Simulation summary

According to LAK, γ′-Co₃Ti (biaxial ε_∥ = -1.2%, (110) plane) (remark: doubtful) has a calculated band gap of 0.00 eV.
According to DFT-r2SCAN, Co₂CaSiSb [Fmm2, No. 42] has a calculated band gap of 0.00 eV.
According to DFT-HSE06, C₁₅H₆BrF₄N [P-1, No. 2] has a calculated band gap of 2.86 eV.
According to B3PW91, BiScO₃ [Cc, No. 9] has a calculated band gap of 4.19 eV.
According to HSE06+D3, LiNaTe [P4/nmm, No. 129] has a calculated band gap of 3.40 eV.
At the DFT-r2SCAN level, Cu₂Rh₃La [P6/mmm, No. 191] shows a calculated band gap of 0.00 eV.
At the DFT (LDA) level, Zn₂Au₂LuMg [P-3m1, No. 164] shows a calculated band gap of 0.00 eV.
At the DFT-PBEsol level, AlBN₂ [Pmn2₁, No. 31] (biaxial ε_∥ = +2%, (100) plane) shows a calculated band gap of 3.64 eV.
At the r2SCAN+rVV10 level, CuGd₂CsS₄ [Cmcm, No. 63] shows a calculated band gap of 1.20 eV.
According to DFT-HSE06, V₇NbB₈ [C2, No. 5] (biaxial ε_∥ = +2%, (001) plane) has a calculated band gap of 0.00 eV.
At the HISS level, Ga₃InAsSb₃ [R3m, No. 160] shows a calculated band gap of 0.00 eV.
According to PBEsol+SOC, Fe₃Se₃S [R-3m, No. 166] has a calculated band gap of 0.00 eV.
At the DFT-HSE06 level, MgNaBr₂Cl [Cmcm, No. 63] shows a calculated band gap of 5.12 eV.
When bulk Al (phase not stated) is measured, the band gap is 0 eV (a metal, no gap). At the HSEsol level, the (10-11) surface of hcp Al [P63/mmc] (10.9 Å film) shows a calculated band gap of 0.00 eV.
Experiment gives unstrained BeO (wurtzite, P63mc) a band gap of 10.6 eV. According to DFT-HSE06, wurtzite beryllia (+1% uniaxial strain parallel to [11-20]) has a calculated band gap of 9.44 eV.
According to r2SCAN+rVV10, Sn4Se5Te3 [P3m1] has a calculated band gap of 0.00 eV.
At the DFT-r2SCAN level, Cu₇S₅SeTe [R3m, No. 160] shows a calculated band gap of 0.00 eV.
According to DFT-r2SCAN, Mo₇W₅ [P2/m, No. 10] has a calculated band gap of 0.00 eV.
At the DFT-HSE06 level, Nb₃ScYC₄ [Cm, No. 8] (biaxial ε_∥ = -1.2%, (001) plane) shows a calculated band gap of 0.00 eV.
According to DFT-r2SCAN, TiSr₄GeO₈ [Cmmm, No. 65] has a calculated band gap of 3.42 eV.
At the DFT-HSE06 level, IrNiTl₂O₆ [C2/m, No. 12] shows a calculated band gap of 0.09 eV.
At the rSCAN level, BAl₅N₅Sb [P3m1, No. 156] shows a calculated band gap of 0.00 eV.
At the DFT-r2SCAN level, YNi4In8 [I4/mmm] shows a calculated band gap of 0.00 eV.
At the DFT-PBEsol level, pyrochlore lutetium titanate (+0.5% uniaxial strain parallel to [001]) shows a calculated band gap of 2.57 eV.